TM predicts that MgTi2O4 in Fd-3m, cubic (+2% biaxial strain in the (110) plane) has a volume of 11.1 Å³ per atom.
DFT (PBEsol) gives ordered InP0.5Sb0.5 in Cm, monoclinic a volume of 29.7 Å³ per atom.
r2SCAN meta-GGA gives Re5Al8 in I4/mmm, tetragonal a volume of 14.3 Å³ per atom.
r2SCAN+rVV10 predicts that P4S10 in P63mc, hexagonal has a volume of 27.8 Å³ per atom.
r2SCAN meta-GGA predicts that RhTi3S6 in R-3 has a volume of 17.3 Å³ per atom.
r2SCAN+U predicts that Cr3Sb(PO4)6 in P1, triclinic has a volume of 12.4 Å³ per atom.
DFT (PBEsol) predicts that MnMoP2 in P63/mmc, hexagonal has a volume of 13.1 Å³ per atom.
r2SCAN meta-GGA predicts that Lu3CuO6 in P-1, triclinic has a volume of 12.2 Å³ per atom.
PET-OMat-S (machine-learned potential) gives CoNi2Cd3 in P4/mmm a volume of 15.2 Å³ per atom.
r2SCAN meta-GGA predicts that Ba2AuIn4Ge3 in P-4m2, tetragonal has a volume of 27.0 Å³ per atom.
r2SCAN+rVV10 gives ordered K0.5Li0.5Te in Pnma, orthorhombic a volume of 31.8 Å³ per atom.
DFT (PBEsol) predicts that ordered K0.5Na1.5CuAs in Pm, monoclinic has a volume of 22.3 Å³ per atom.
Experimentally, unstrained WS2 (P63/mmc) has a volume of 17.68 Å³/atom (diffraction). vdW-DF-cx gives tungstenite (WS2) in P63/mmc, hexagonal (+2.25% uniaxial strain along [11-20]) a volume of 17.9 Å³ per atom.
As measured, AgAlO2 (P63/mmc) has a volume of 11.09 Å³/atom (diffraction). DFT-LDA predicts that delafossite AgAlO2 in R-3m, rhombohedral has a volume of 10.6 Å³ per atom.
r2SCAN+U gives Sr2CeO4 in Pbam, orthorhombic a volume of 16.3 Å³ per atom.
r2SCAN meta-GGA predicts that MgIn5O8 in F-43m has a volume of 13.5 Å³ per atom.
r2SCAN+SOC predicts that Ca3AuAl3Ge2 in P-62m, hexagonal has a volume of 20.6 Å³ per atom.
HSEsol predicts that orthorhombic Y2TiO5 has a volume of 13.0 Å³ per atom.
r2SCAN meta-GGA predicts that ordered Sc0.5Al0.5N in P4/mmm, tetragonal (+1.6% biaxial strain in the (001) plane) has a volume of 10.3 Å³ per atom.
vdW-DF2 gives Ca2In2S5 in P-3m1, trigonal (-1.6% biaxial strain in the (0001) plane) a volume of 26.7 Å³ per atom.
r2SCAN meta-GGA predicts that Ca2Ag2Sn in P4/mbm, tetragonal has a volume of 24.9 Å³ per atom.
r2SCAN meta-GGA gives Co2NbIn in P4/mmm a volume of 15.0 Å³ per atom.
DFT (PBEsol) gives SrZn2O3 in Immm, orthorhombic (-3% biaxial strain in the (001) plane) a volume of 11.8 Å³ per atom.
r2SCAN+SOC predicts that Sc4Au3In in R-3m, rhombohedral (at 3 GPa) has a volume of 19.4 Å³ per atom.
r2SCAN meta-GGA gives K2AuAl3Te6 in C2/c, monoclinic a volume of 34.0 Å³ per atom.
DFT (PBEsol) gives AgNiAl2 in Pmma, orthorhombic a volume of 14.1 Å³ per atom.
As measured, LiEu4(CN2)3I3 (P63/mmc) has a volume of 19.74 Å³/atom (293 K, diffraction). r2SCAN meta-GGA predicts that LiEu4(CN2)3I3 in P63/mmc, hexagonal has a volume of 19.7 Å³ per atom.
r2SCAN meta-GGA gives Pb7S3SeTe3 in R3m, rhombohedral (-3% biaxial strain in the (10-10) plane) a volume of 29.4 Å³ per atom.
r2SCAN meta-GGA gives ZnNi2O3 in P-3m1, trigonal a volume of 9.3 Å³ per atom.
r2SCAN meta-GGA predicts that La2ZnScSe5 in Cmc21 has a volume of 24.5 Å³ per atom.
In experiments on Rh (Fm-3m) at ambient pressure, the volume is 13.75 Å³/atom (diffraction). r2SCAN+rVV10 predicts that hcp Rh in P63/mmc (at 12 GPa) has a volume of 13.1 Å³ per atom.
r2SCAN meta-GGA gives Heusler MnCo2Ge a volume of 11.5 Å³ per atom.